With r2SCAN+U, we obtain for triclinic MoCoLi3O5 (P-1) (remark: the magnetic order is undecided) a net moment of 0.00 μB/atom.
With r2SCAN+rVV10, we obtain for PdSe2 (C2/c) a density of 7.16 g/cm³, a cohesive energy of 3.61 eV/atom and a states at Fermi level of 0.043 per eV per atom. In the lab, PdSe2 (distorted pyrite-type orthorhombic, Pbca) shows a density of 6.77 g/cm³.
Calculations on tetragonal AlScN2 (P4/nmm) with PET-OMat-S (machine-learned potential) yield a volume of 10.2 Å³/atom.
Calculations on monoclinic Ni3PtGeSi3 (Pm) with GGA-PBEsol yield a shortest distance from Pt to its first shell of neighbours of 2.370 Å and a longest distance from Pt to its first shell of neighbours of 2.828 Å.
Calculations on tetragonal SnLi2GeS4 (I-42m) with r²SCAN yield a hole mass in the heaviest direction of 0.72 mₑ, a holes' distance to the next band at their edge of 0.50 eV, an electrons' least distance to the next band, among the states near their edge of 0.38 eV, a holes' least distance to the next band, among the states near their edge of 0.29 eV and a greatest mass of either carrier in any direction of 0.91 mₑ.
With HSE, we obtain for dolomite-type SrSnB2O6 a calculated least direct gap of 6.37 eV.
With GGA-PBEsol, we obtain for CaZn2Sb2 (P-3m1) (+2% biaxial strain in the (0001) plane) (remark: doubtful) a density of states within about 0.2 eV of the Fermi level of 0.069 states/eV per atom.
Calculations on cristobalite-type BPO4 with r²SCAN yield a density of 2.79 g/cm³, an energy above competing phases of -185 meV/atom and a cohesive energy of 5.97 eV/atom. Measurements on it find a density of 2.81 g/cm³.
Calculations on Tl2SnS3 (C2/m) with HSE yield a calculated band gap of 1.40 eV. Experimentally, Tl2SnS3 (C2/m) has a band gap of 1.44 eV (indirect).
With HSE, we obtain for AgMg2AlS4 (Pmn21) a calculated band gap of 3.83 eV.
Calculations on double perovskite OsScCa2O6 with r²SCAN yield a largest atomic moment of 1.35 μB, a magnetisation of 0.00 T and a lead of parallel spins over the best other order of -50 meV per magnetic atom.
With HSE, we obtain for monoclinic In2Te3Se2 (C2/m) a calculated band gap of 1.06 eV.
Calculations on orthorhombic Ti4NH3 (Cmmm) with r²SCAN yield a volume of 9.2 Å³/atom.
Calculations on orthorhombic Fe2Cs2O3Se (Pma2) with r²SCAN yield a net moment of 0.00 μB/atom.
With PET-OMAD-S (machine-learned potential), we obtain for tetragonal AgCaTeF (P4/nmm) a shear modulus (Hill average) of 22.87 GPa, a Young's modulus (Hill average) of 60.61 GPa, an elastic constant C11 of 95.32 GPa, an elastic constant C12 of 42.47 GPa, an elastic constant C13 of 44.44 GPa and an elastic constant C33 of 71.39 GPa.
With r2SCAN+rVV10, we obtain for monoclinic CsS2 (Cm) a density of 3.29 g/cm³ and a cohesive energy of 3.15 eV/atom.
With r²SCAN, we obtain for rhombohedral Cd2GeSiO6 (R3) a net moment of 0.00 μB/atom.
Calculations on AlB2-type ScB2 with r²SCAN yield a phonon-limited resistivity at 300 K along the best direction in r2SCAN of 8.42 μΩ cm, a ratio of the highest to the lowest resistivity by direction in r2SCAN of 1.11, a phonon-limited resistivity at 77 K by Ziman's formula of 0.22 μΩ cm, a rise of the phonon-limited resistivity with temperature at 300 K in r2SCAN of 0.56 % per K, a Drude lifetime of the electrons at 300 K in r2SCAN of 18.1 fs and a plasma energy in r2SCAN of 5.57 eV.
With r2SCAN+rVV10, we obtain for zinc-blende GaSb a calculated Kane energy of the transition across the least direct gap of 18.60 eV.
With r²SCAN, we obtain for a neutral Al-on-P antisite in Al2NP (R-3m) (28-atom cell) a density of states within about 0.4 eV of the Fermi level of 0.129 states/eV per atom.
Calculations on orthorhombic Mg4Ca3Ge4 (Immm) with r²SCAN yield a net moment of 0.00 μB/atom.
With HSE, we obtain for tetragonal FeCsI4 (I-4) a calculated band gap of 2.50 eV.
With r²SCAN, we obtain for hexagonal CuLaAs (P6_3/mmc) a calculated band gap of 0.00 eV.
With anisotropic Eliashberg theory in PBEsol, we obtain for tetragonal HgSrRa (I4mm) a superconducting temperature by anisotropic Eliashberg theory of 0.1 K.
With r2SCAN+D4, we obtain for tetragonal Li5I2Br3 (I4/mmm) an energy of formation of -1.58 eV/atom.
With GGA-PBEsol, we obtain for tetragonal In2BP2As (I-4m2) a bulk modulus of 80 GPa.
With GGA-PBE, we obtain for fluorite-type SrCl2 (at 4.5 GPa) a volume of 26.1 Å³/atom. Experiment gives SrCl2 (Fm-3m) at ambient pressure a volume of 28.23 Å³/atom (diffraction).
With PBE+D3(BJ), we obtain for the neutral tungsten vacancy in rhombohedral WNbS4 (R3m) (24-atom cell, from the pure elements) a defect formation energy of 6.26 eV.
Calculations on orthorhombic Sn2WHfO8 (Pmmm) with MACE-MPA-0 (machine-learned potential) yield a lowest optical phonon at the zone centre (negative if imaginary) of 65.40 cm⁻¹.
With r2SCAN+rVV10, we obtain for Na4TlSe (Cmcm) (no spin) an energy of formation of -0.66 eV/atom.
Calculations on tetragonal BiSnZn2Ba (P4/nmm) with r²SCAN yield a phonon-limited resistivity at 300 K along the best direction of 21.95 μΩ cm.
With GGA-PBEsol, we obtain for Ba4PtHg3 (Im-3m) (wavelength: 800, thickness: 10) a least plasma energy over polarisations of 4.68 eV, a reflectance at 800 nm of 64 %, a plasmonic quality −ε1/ε2 at 800 nm of 0.73, a lightness L* of 75, a redness a* of -7 and a yellowness b* of -3.